DFT results

[PET-OMAD-S (machine-learned potential)] Lu2YB6 (R-3m): mean linear thermal expansion coefficient at 300 K = 7.916 10⁻⁶/K, mean Grüneisen parameter at 300 K = 1.823, heat capacity at constant pressure at 300 K = 163.80 J/(mol K), entropy at 298.15 K = 164.43 J/(mol K)
[DFT-PBEsol] rock-salt strontium selenide (SrSe): mean linear thermal expansion coefficient at 300 K = 14.41 10⁻⁶/K, mean Grüneisen parameter at 300 K = 1.456, heat capacity at constant pressure at 300 K = 49.42 J/(mol K), entropy at 298.15 K = 81.22 J/(mol K)
[PET-OMat, anharmonic (SCPH), at 300 K, on a structure that the potential relaxed and DFT didn't] ThAsF (P4/nmm), temperature: 300: volume at 300 K by SCPH in a learned potential = 20.35 Å³ per atom, vibrational entropy at 300 K by SCPH in a learned potential = 108.3 J/(mol K)
[PET-OMAD-S (machine-learned potential)] NaCl-type lithium bromide (LiBr), at 5 GPa: mean linear thermal expansion coefficient at 300 K = 15.78 10⁻⁶/K, mean Grüneisen parameter at 300 K = 1.139, heat capacity at constant pressure at 300 K = 46.50 J/(mol K), entropy at 298.15 K = 63.46 J/(mol K) [observed: LiBr (Fm-3m) at ambient pressure: linear thermal expansion coefficient 49 10⁻⁶/K (273 K), heat capacity 48.9 J/(mol K) (300 K); LiBr (NaCl structure, Fm-3m) at ambient pressure: Grüneisen parameter 1.88 (298 K, thermodynamic); LiBr (cubic, Fm-3m) at ambient pressure: standard entropy 74.1 J/(mol K) (298 K)]
[DFT-PBEsol] full-Heusler SnNi2Hf (Fm-3m): lowest optical phonon at the zone centre (negative if imaginary) = 118.0 cm⁻¹, mean linear thermal expansion coefficient at 300 K = 12.84 10⁻⁶/K, mean Grüneisen parameter at 300 K = 2.431, heat capacity at constant pressure at 300 K = 100.40 J/(mol K), entropy at 298.15 K = 156.96 J/(mol K)
[DFT-PBEsol] ZnCdS2 (P-4m2): lowest optical phonon at the zone centre (negative if imaginary) = 61.83 cm⁻¹, mean linear thermal expansion coefficient at 300 K = 5.381 10⁻⁶/K, mean Grüneisen parameter at 300 K = 0.647, heat capacity at constant pressure at 300 K = 91.68 J/(mol K), entropy at 298.15 K = 131.84 J/(mol K)
[PET-OMAD-S (machine-learned potential)] CuAu-ordered Ga2AsP: mean linear thermal expansion coefficient at 300 K = 4.955 10⁻⁶/K, mean Grüneisen parameter at 300 K = 0.602, heat capacity at constant pressure at 300 K = 90.92 J/(mol K), entropy at 298.15 K = 121.60 J/(mol K) [observed: GaP0.5As0.5 (alloy, F-43m): linear thermal expansion coefficient 5.91 10⁻⁶/K (lattice constant measurements)]
[PET-OMAD-S (machine-learned potential)] SnAuLi2 (F-43m), at 16 GPa: lowest optical phonon at the zone centre (negative if imaginary) = 173.4 cm⁻¹, mean linear thermal expansion coefficient at 300 K = 9.154 10⁻⁶/K, mean Grüneisen parameter at 300 K = 1.488, heat capacity at constant pressure at 300 K = 86.72 J/(mol K), entropy at 298.15 K = 111.36 J/(mol K)
[DFT-PBEsol] Al3NAs2 (I-4m2): lowest optical phonon at the zone centre (negative if imaginary) = 78.59 cm⁻¹, mean linear thermal expansion coefficient at 300 K = 4.786 10⁻⁶/K, mean Grüneisen parameter at 300 K = 0.680, heat capacity at constant pressure at 300 K = 125.76 J/(mol K), entropy at 298.15 K = 139.56 J/(mol K)
[PBEsol, harmonic] SnLu2C MAX phase, element: Sn: ratio of the lowest phonon gap's upper edge to its lower (1 if there is no gap) by PBEsol = 1.99, zero-point energy by PBEsol = 35.4 meV per atom, vibrational entropy at 298 K by PBEsol = 144.8 J/(mol K), mean frequency of Sn's vibrations by PBEsol = 77 cm⁻¹, mean force constant of Sn by PBEsol = 54 N/m, root-mean-square displacement of Sn along one axis at 0 K by PBEsol = 0.0492 Å
[DFT-PBEsol] A15 SnZr3: lowest optical phonon at the zone centre (negative if imaginary) = 91.45 cm⁻¹, mean linear thermal expansion coefficient at 300 K = 9.125 10⁻⁶/K, mean Grüneisen parameter at 300 K = 1.583, heat capacity at constant pressure at 300 K = 101.32 J/(mol K), entropy at 298.15 K = 155.44 J/(mol K)
[PET-MAD, by thermodynamic integration] Sn3Sc5 (P6_3/mcm): melting point by a universal potential = 2217 K, heat of fusion by a universal potential = 268.0 kJ/mol, change of volume on melting by a universal potential = 6.3 % [observed: melting point 1800 °C (DTA)]
[r²SCAN+rVV10, harmonic] Ra2FrSbBr2 (P-3m1): ratio of the lowest phonon gap's upper edge to its lower (1 if there is no gap) by r2SCAN = 1, zero-point energy by r2SCAN = 11.9 meV per atom, vibrational entropy at 298 K by r2SCAN = 339.6 J/(mol K)
[PET-OMat, harmonic (on a structure that the potential relaxed and DFT didn't)] silver hexachlororhenate (Ag2ReCl6) (R-3), element: Ag: ratio of the lowest phonon gap's upper edge to its lower (1 if there is no gap) by a learned potential = 1.26, zero-point energy by a learned potential = 25.6 meV per atom, vibrational entropy at 298 K by a learned potential = 398.7 J/(mol K), harmonic heat capacity at 298 K by a learned potential = 213.3 J/(mol K), mean frequency of Ag's vibrations by a learned potential = 52 cm⁻¹
[PBEsol, harmonic] Be3Ba2O5 (P321): ratio of the lowest phonon gap's upper edge to its lower (1 if there is no gap) by PBEsol = 1.1, zero-point energy by PBEsol = 81.4 meV per atom, vibrational entropy at 298 K by PBEsol = 177 J/(mol K), harmonic heat capacity at 298 K by PBEsol = 171 J/(mol K)
[r²SCAN, harmonic, at constant volume] TcReTa2 (Fm-3m): harmonic heat capacity at 298 K by r2SCAN = 94.0 J/(mol K)